Simulation summary

crystal	space group	system	method	remark	relative DMFT spectral weight of the magnetic ions at the poorer gap edge (taken as 0 for no gap or a gap set by a wide band) [%]	electronic heat capacity coefficient by DMFT [mJ/(mol K²)]	experimental value
La$_{3}$Co$_{2}$Ga$_{3}$	Cmcm	double counting: fixed, bands: r2scan, kelvin: 600	r2SCAN+DMFT at 600 K with a fixed double counting	-	0.00	28.32	-
Co$_{4}$GeSi$_{3}$	R3	double counting: fixed, bands: r2scan, kelvin: 600	r2SCAN+DMFT at 600 K with a fixed double counting	-	0.00	4.0	-
Ti$_{4}$MoC$_{4}$	I4/m	-	PBEsol+DMFT at 600 K with a fixed double counting	-	0.00	10.53	-
YFeSi	P4/nmm	-	PBEsol+DMFT at 600 K with a fixed double counting	-	0.00	30.3	-
NbVNi	Amm2	-	r2SCAN+DMFT at 600 K with a fixed double counting	-	0.00	7.68	-
Ti$_{6}$Fe$_{7}$Zn$_{5}$	R$\bar{3}$m	double counting: fixed, bands: r2scan, kelvin: 600	r2SCAN+DMFT at 600 K with a fixed double counting	-	0.00	128	-
Ti$_{4}$GeSb$_{2}$	I4/mcm	-	r2SCAN+DMFT at 600 K with a fixed double counting	-	0.00	18.13	-
TiGe	Pnma	-	r2SCAN+DMFT at 600 K with a fixed double counting	-	0.00	1.126	-
marcasite-type CoTe$_{2}$	-	-	r2SCAN+DMFT at 600 K with a fixed double counting	-	0.00	14.22	Sommerfeld coefficient 12.45 mJ/(mol K²) (below 7 K, from the heat capacity, on a single crystal)
CaLaMnC$_{2}$	Pnma	double counting: fixed, bands: pbesol, kelvin: 600	PBEsol+DMFT at 600 K with a fixed double counting	-	0.00	13.0	-
Lu$_{2}$CoRu$_{3}$	R$\bar{3}$m	-	PBEsol+DMFT at 600 K with a fixed double counting	-	0.00	19.8	-
TiNbSe$_{3}$	P6$_{3}$22	double counting: fixed, bands: pbesol, kelvin: 600	PBEsol+DMFT at 600 K with a fixed double counting	-	0.00	8.5	-
Ti$_{8}$Sb	I4/mmm	-	r2SCAN+DMFT at 600 K with a fixed double counting	-	0.00	26.82	-
V$_{5}$P$_{2}$N	Pbam	-	r2SCAN+DMFT at 600 K with a fixed double counting	-	0.00	10.64	-
TiSn2	Fddd	-	r2SCAN+DMFT at 600 K with a fixed double counting	-	0.00	5.643	-
V$_{15}$WFe$_{32}$Al$_{16}$	Im$\bar{3}$m	double counting: fixed, bands: r2scan, kelvin: 600	r2SCAN+DMFT at 600 K with a fixed double counting	-	0.00	26	-
NbV2In	Fm-3m	double counting: fixed, bands: r2scan, kelvin: 600	r2SCAN+DMFT at 600 K with a fixed double counting	-	0.00	7.6	-
Ti3V	Fm-3m	-	PBEsol+DMFT at 600 K with a fixed double counting	-	0.00	35.68	-
Sc$_{3}$NiC$_{4}$	Immm	-	PBEsol+DMFT at 600 K with a fixed double counting	-	0.00	5.28	Sommerfeld coefficient 7.704 mJ/(mol K²) (specific heat)
ErCoGe	P6$_{3}$mc	-	PBEsol+DMFT at 600 K with a fixed double counting	4f levels left out	0.00	12.3	-
Ti$_{5}$CuSb$_{2}$	I4/mcm	-	PBEsol+DMFT at 600 K with a fixed double counting	-	0.00	26.4	-
V$_{2}$NiPtSi$_{2}$	Pmn2$_{1}$	double counting: fixed, bands: pbesol, kelvin: 600	PBEsol+DMFT at 600 K with a fixed double counting	-	0.00	26.4	-
Ni3Pt4	R3	-	r2SCAN+DMFT at 600 K with a fixed double counting	-	0.00	42	-
Zr$_{2}$TiCo$_{3}$NiSn$_{3}$	P3m1	double counting: fixed, bands: r2scan, kelvin: 600	r2SCAN+DMFT at 600 K with a fixed double counting	-	0.00	58	-
CoNi$_{3}$Be$_{4}$	Cmmm	double counting: fixed, bands: r2scan, kelvin: 600	r2SCAN+DMFT at 600 K with a fixed double counting	-	0.00	3.2	-
TiV$_{5}$Ga$_{2}$	P$\bar{4}$m2	double counting: fixed, bands: pbesol, kelvin: 600	PBEsol+DMFT at 600 K with a fixed double counting	-	0.00	58.4	-
Cr8GaGe3C4	P63/mmc	-	PBEsol+DMFT at 600 K with a fixed double counting	-	0.00	64	-
Hf2NbAl	Fm-3m	double counting: fixed, bands: r2scan, kelvin: 600	r2SCAN+DMFT at 600 K with a fixed double counting	-	0.00	7.972	-
Sm$_{5}$Co$_{7}$BH$_{9}$	P4/nmm	double counting: fixed, bands: r2scan, kelvin: 600	r2SCAN+DMFT at 600 K with a fixed double counting	4f levels left out	0.00	130	-
K5Ti6Te12	Cm	-	PBEsol+DMFT at 600 K with a fixed double counting	-	0.00	117	-
Fe$_{4}$Al	I4/m	-	r2SCAN+DMFT at 600 K with a fixed double counting	-	0.00	90.0	-
VCo$_{8}$Al$_{7}$	Pm$\bar{3}$m	double counting: fixed, bands: r2scan, kelvin: 600	r2SCAN+DMFT at 600 K with a fixed double counting	-	0.00	46	-